First-principles data

BaSr$_2$Sc$_2$O$_6$ (I4/mmm) by r2SCAN → bulk modulus 108 GPa
Ta2Ru3Rh3 (Pmmm) by r2SCAN → bulk modulus 292 GPa
C15 TiCr$_2$ by r2SCAN → bulk modulus 213 GPa; vs measured: TiCr2 (C14, P63/mmc): bulk modulus = 159 GPa
betaII-lithium manganese orthosilicate by r²SCAN+U → bulk modulus 95 GPa
HfCoRh4Zn2 (P4/mmm) by r2SCAN → bulk modulus 203 GPa
rutile-type cobalt fluoride by B3LYP → bulk modulus 105 GPa; vs measured: bulk modulus = 108.7 GPa
TlSbF6 (R-3m), started as C2/m by r2SCAN → bulk modulus 24 GPa
YAlTeO$_6$ (P-31c) by r2SCAN → bulk modulus 166 GPa